[HSE06@PBE] In2GaN3 (P-3m1), -2% biaxial strain in the (0001) plane: calculated direct gap E_g,dir = 1.756 eV
[GW (G₀W₀@r²SCAN)] La2CdPtO6 (R-3, no. 148), +2.4% axial strain along [1-100] at fixed cross-section: calculated direct gap E_g,dir = 3.299 eV
[HSEsol] In4AlP4Sb (Imm2, no. 44), under 4 GPa pressure: calculated direct gap E_g,dir = 1.197 eV, median photon energy hν for optical transitions = 4.758 eV
[DD-PBE0] ordered Zr0.5Ti0.5O2 (C2, no. 5), -1.5% biaxial strain parallel to (001): calculated direct gap E_g,dir = 4.659 eV; vs measured: unstrained Zr0.5Ti0.5O2 (alloy, Pbcn): band gap = 3.65 eV (diffuse reflectance at room temperature)
[SOGGA11-X] Ca3S2Te (P-3m1, no. 164): calculated direct gap E_g,dir = 4.751 eV
[r2SCAN] Pb2CdSnS4 (R-3m, no. 166): calculated direct gap E_g,dir = 0.626 eV
[PBEsol+U] Cd3Zn2STe4 (R3m, no. 160): calculated direct gap E_g,dir = 0.332 eV
[HSE06] KBe4As3 (P4/mmm, no. 123): calculated direct gap E_g,dir = 1.529 eV
[vdW-DF3-opt1] Si4C3Ge (I-42m, no. 121), under 2.5 GPa pressure (remark: doubtful: the gap is so narrow that the bands may be crossed or inverted): calculated direct gap E_g,dir = 0.120 eV
[r²SCAN0+SOC] Y2LuAlO6 (R-3, no. 148): calculated direct gap E_g,dir = 6.989 eV
[HSE06] RbScO2 (I-42d): calculated direct gap E_g,dir = 4.989 eV
[HSE06+D3] C10H8 (naphthalene) (P2_1/c, no. 14), under 1.5 GPa pressure: calculated direct gap E_g,dir = 3.962 eV, hole effective mass m_h* harmonically averaged over directions = 1.933 m₀; vs measured: C10H8 (P21/c) at ambient pressure: band gap = 5.0 eV (lower end of the quoted range of measured gaps)
[vdW-DF3-opt1] NaBiHf2O6 (Imm2, no. 44), -1% uniaxial deformation along [001]: calculated direct gap E_g,dir = 3.251 eV
[PBEsol] La2TiGeO7 (Cmc21): calculated direct gap E_g,dir = 2.732 eV
[CAM-B3LYP] Sr12Si3GeO4 (Pm), +3% uniaxial strain along [001]: calculated direct gap E_g,dir = 3.301 eV
[LAK] InAlS3 (R3c, no. 161), -4.5% uniaxial deformation along [0001]: calculated direct gap E_g,dir = 2.927 eV
[HSE06] ordered Cd0.25Zn0.75S (R3m, no. 160), under 1.5 GPa pressure: calculated direct gap E_g,dir = 2.750 eV; vs measured: Cd0.25Zn0.75S (alloy, P63mc): band gap = 3.2 eV (film, optical absorption)
[M06] K2In2S3Te (C2, no. 5): calculated direct gap E_g,dir = 3.241 eV
[PBEsol] Ca4Hf3O10 (I4/mmm, no. 139): calculated direct gap E_g,dir = 3.781 eV
[LC-ωPBE] Rb2PdF3I (Amm2, no. 38): calculated direct gap E_g,dir = 7.236 eV
[rVV10] C7H3ClN2O2 (P-1), +2.25% biaxial strain in the (001) plane, other dimensions held: calculated direct gap E_g,dir = 2.514 eV
[HSE06] Ba2ZnSeO6 (R-3m, no. 166): calculated direct gap E_g,dir = 3.096 eV
[HSE06] chalcopyrite CuGaTe2 (I-42d), +3% uniaxial strain along [100]: calculated direct gap E_g,dir = 1.255 eV, hole effective mass m_h* harmonically averaged over directions = 0.210 m₀, energy relative to the unstrained structure = 3.747 meV atom⁻¹, σ (uniaxial, tension positive) = 1.480 GPa; vs measured: CuGaTe2 (I-42d): hole mass = 0.65 m_e (powder, doped, 300 K, density-of-states mass from measured Seebeck and Hall data); unstrained CuGaTe2 (chalcopyrite, I-42d): band gap = 1.23 eV
[PBEsol] ScIn2N3 (P-3m1, no. 164): calculated direct gap E_g,dir = 1.181 eV
[HSE06] MgHfO3 (magnesium hafnate) (R3c, no. 161): calculated direct gap E_g,dir = 6.943 eV
[r²SCAN+rVV10] Ba2Ca2SiGeO8 (Pm, no. 6): calculated direct gap E_g,dir = 4.702 eV
[HSE06+D3(BJ)] C5H5Br2N (Pca2_1, no. 29), under 1.5 GPa pressure: calculated direct gap E_g,dir = 3.535 eV
[optB86b-vdW] Sn2TiSiO6 (R3), on the lattice of Sn2HfSiO6: calculated direct gap E_g,dir = 1.315 eV
[evGW0@r²SCAN] CaZrN2 (R-3m, no. 166): calculated direct gap E_g,dir = 2.020 eV
[M06-HF] Zr3Sn2S3Se7 (P3m1): calculated direct gap E_g,dir = 6.179 eV
[TM] Ba2Sb2O7 (Imma, no. 74), keeping the Sr2Sb2O7 lattice: calculated direct gap E_g,dir = 2.189 eV
[HSE06+D3(BJ)] NbSe2H (R3m, no. 160): calculated direct gap E_g,dir = 2.316 eV